{"compound": "face-centered cubic Pd", "experiment": "volume 14.71 Å³/atom (diffraction)", "method": "DFT (r2SCAN)", "volume [A^3/atom]": 15}
{"compound": "HfZrTi2N4", "space_group": "P4/mmm", "method": "PET-OMat-S (machine-learned potential)", "volume [A^3/atom]": 11}